Simulation summary

We ran r2SCAN+U on Li2MgNiF6 [R3] and found that its atomic volume is 10.0 Å3/atom.
When the PbTiO3–LaAlxSc1−xO3 (x = 0.5) heterointerface (substrate: Ca0.5Pb0.5Zr0.5Ge0.5O3(001)) is calculated with a dielectric-dependent hybrid with spin–orbit coupling, the band offset VBM(first layer) − VBM(second layer) is 1.14 eV, the calculated band gap of the first layer is 2.46 eV and the calculated band gap of the second layer is 6.38 eV.
When NiGeS3 [C2/m] is calculated with r2SCAN+rVV10, the EFG Vzz (Ni) is -12.8 ×10²¹ V/m², the Ni-site field-gradient asymmetry parameter is 0.05, the magnitude of the Ni quadrupole coupling constant is 50.3 MHz, the highest Ni NQR frequency is 25.1 MHz, the EFG Vzz (Ge) is -0.45 ×10²¹ V/m² and the Ge-site field-gradient asymmetry parameter is 0.20.
We ran r²SCAN on Sc3Au2Zn7 [R-3m] and found that its free-carrier plasma frequency is 4.35 eV, its Fermi velocity vF (rms) is 4.30 ×10⁵ m/s, its product of resistivity and mean free path is 12.2 ×10⁻¹⁶ Ω m², its plasma frequency along the direction where it is lowest is 4.09 eV, its largest principal plasma frequency is 4.48 eV and its resistivity–mean free path product along the best axis is 11.2 ×10⁻¹⁶ Ω m².
When CaMgS2 [R-3m] is calculated with r²SCAN, the conduction-band Fröhlich electron–phonon coupling constant is 1.56, the binding energy of the electron polaron is 74 meV, the electron polaron effective mass is 0.63 m_e, the Fröhlich α (holes) is 1.90, the binding energy of the hole polaron is 91 meV and the effective mass of the hole polaron is 1.0 m_e.
When Sc2C(0001) (P-3m1) grown on Ho(10-10) (P63/mmc) is calculated with r2SCAN+rVV10, the d_min (film–substrate) is 3.11 Å and the work function of the film minus that of the substrate is 0.581 eV.
We ran r2SCAN+rVV10 on P4/nmm BiOCl(001) on P42/mnm RuO2(110) (remark: an idealized interface; this method failed its lab check) and found that its ion-clamped inverse interfacial capacitance Ci⁻¹ is 3.7 m²/F and its ΔEOT in the optical (ion-clamped) limit is 1.3 Å.
When beta-chromium arsenate (300 K) is calculated with r2SCAN+U, the κL,a is 17 W/m·K, the κ_lat (b axis) is 19 W/m·K and the κ_lat (c axis) is 17 W/m·K.
When a native N interstitial (N_i) in wurtzite-derived zinc silicon nitride is calculated with r2SCAN with HSE06 band edges, the unpaired electron count at charge +2 is 1, the unpaired electron count at charge +1 is 2, the unpaired electron count at charge 0 is 1 and the unpaired electron count at charge -1 is 0.00.
When TaRu2Au [P4/mmm] is calculated with r²SCAN, the real part of the dielectric function at 633 nm is 16 and the dielectric loss factor ε″ at 633 nm wavelength is 39.
When the (10-1) surface of MgZnSi2N4 [P21] is calculated with r²SCAN (remark: may be polar), the E_surf is 2.40 J/m^2.
When NiCuAl2 [Fm-3m] is calculated with r²SCAN, the Cu–Al nearest-neighbor distance is 2.52 Å and the Ni–Al nearest-neighbor distance is 2.52 Å.
When p-type conduction in LiIrSn4 [I4/mcm] is calculated with r2SCAN with spin–orbit coupling (remark: The undoped crystal's own electrons and holes change the coefficient by 10 μV/K or more up to 10²¹ per cm³ at 300 K, up to 10²¹ at 600 K and up to 10²¹ at 900 K, and the second set's often at heavier doping and lower temperature too. Those values, of which some even have their sign reversed, hang on the overlap, and on giving electrons and holes the same relaxation time. HSE06 gives these bands no gap), the 300 K Seebeck coefficient when doped to 1e+18 carriers per cubic centimeter is -21 μV/K, the 300 K Seebeck coefficient when doped to 1e+19 carriers per cubic centimeter is -20 μV/K, the 300 K Seebeck coefficient when doped to 1e+20 carriers per cubic centimeter is -15 μV/K and the 300 K Seebeck coefficient when doped to 1e+21 carriers per cubic centimeter is 25 μV/K.
We ran r2SCAN with HSE06 band edges on an O vacancy (VO) in Al17O21N3 [P1] (crystallographic site 1a located at 0.84, 0.58, 0.82) (remark: further charges may be stable) and found that its zero-phonon line for electron capture in charge state +1 is 3.06 eV, its reorganization energy for electron capture by the q = +1 defect is 1.42 eV, its ⟨ħω⟩ (e⁻ capture, initial q = +1) is 69 meV, its lower-bound Huang-Rhys factor for capture of an electron by the defect with charge +1 is 20.7, its configuration-coordinate crossing-point barrier for electron capture by the +1 charge state is 0.48 eV and its luminescence peak if a centre of charge +1 captures an electron radiatively is 1.65 eV.
We ran r2SCAN+rVV10 on Na2Al2Te3S [C2] and found that its m*h,∥c is 0.69 m_e, its mh* along b is 1.6 m_e and its effective mass of holes normal to the (100) plane is 2.7 m_e.
When GaCu3 [Pm-3m] is calculated with r²SCAN, the D_calc is 8.902 g/cm3, the mean nearest-neighbour distance is 2.580 Å, the unit cell dimension a is 3.648 Å and the mean distance d_avg of the 12 nearest atoms from the Ga site is 2.580 Å.
When minrecordite (CaZn(CO3)2) (300 K) is calculated with r²SCAN, the wavenumber below which modes carry 50% of the heat in a polycrystal with 100 nm grains is 90 cm-1 and the wavenumber below which modes carry 90% of the heat in a polycrystal with 100 nm grains is 210 cm-1.
We ran HSE on interstitial H in Li8PbO6 [R-3] (remark: further charges may be stable) and found that its E(+/-) - E_VBM is 3.43 eV and its E_CBM - E(+/-) is 0.65 eV.
Experiment gives Rh6Sn4B (P63/mmc) a volume of 16.88 Å³/atom (diffraction). When Rh6Sn4B [P63/mmc] is calculated with r²SCAN, the atomic volume is 17.1 Å3/atom.
We ran PET-OMAD-S (machine-learned potential) on ZnIn4P4S [R3m] and found that its atomic volume is 24.3 Å3/atom.
We ran r2SCAN+U on nickel selenate [C2/c] and found that its electron effective mass at 7° from [10−1] is 5.1 m_e, its effective mass of electrons along the crystallographic b axis is 5.8 m_e and its electron effective mass at 3° from [101] is 8.8 m_e.
When Cs3MoF8 [Cmc21] is calculated with r2SCAN+U, the atomic volume is 20.0 Å3/atom.
When MgTi4Te8 [R-3m] is calculated with r2SCAN+rVV10, the atomic volume is 27.6 Å3/atom.
When Ba4PuRu3O12 [R-3m] is calculated with r²SCAN, the atomic volume is 14.5 Å3/atom.
We ran r²SCAN on YSbO3 [R3m] and found that its conduction-band effective mass is 0.70 m_e.
When ZrIrPdAl [F-43m] is calculated with r²SCAN, the orbital-resolved DOS at EF for Zr 4d (eV⁻¹ per Zr atom) is 0.59, the orbital-resolved DOS at EF for Ir 5d (eV⁻¹ per Ir atom) is 0.45, the orbital-resolved DOS at EF for Pd 4d (eV⁻¹ per Pd atom) is 0.35 and the orbital-resolved DOS at EF for Al 3p (eV⁻¹ per Al atom) is 0.38.
We ran r²SCAN on Ba4AlSbO8 [Cmmm] and found that its elastic stiffness constant C44 is 41.4 GPa, its elastic stiffness constant C55 is 43.8 GPa and its elastic stiffness constant C66 is 40.5 GPa.
We ran HISS+SOC on the (100) surface of InAl4Sb5 [I-4] (9.8 Å film) and found that its surface electron affinity χ is 4.14 eV.
We ran HSE on antiperovskite Sr3SnO [Pm-3m] and found that its calculated energy gap is 0.18 eV.
In experiments on Ga2Te5 (I4/m), the smallest direct gap is 1.36 eV (film, optical absorption corrected for scattering). When Ti substituting for Te (4-fold site) in Ga2Te5 [I4/m] (1 in 40) is calculated with GGA-PBEsol (remark: doubtful), the calculated largest gap near EF is 0.412 eV.
When Ag3Ni3TeO8 [C2/m] is calculated with r2SCAN+U, the atomic volume is 13.0 Å3/atom.
When a V7Mo2(100) slab [C2/m] (film 4.5 angstroms in thickness) is calculated with HISS (remark: doubtful: it includes the strain energy of another functional's geometry), the E_surf is 3.14 J/m^2.